* rock-salt NaCl: DFT-LDA (remark: without LO-TO splitting) highest zone-center phonon 189 cm⁻¹; vs measured: NaCl (Fm-3m): highest zone-centre phonon = 164 cm⁻¹ (film, far-infrared transmission)
* GeSnSSe3, sheet: DFT (PBE) (remark: doubtful) electron affinity 5.64 eV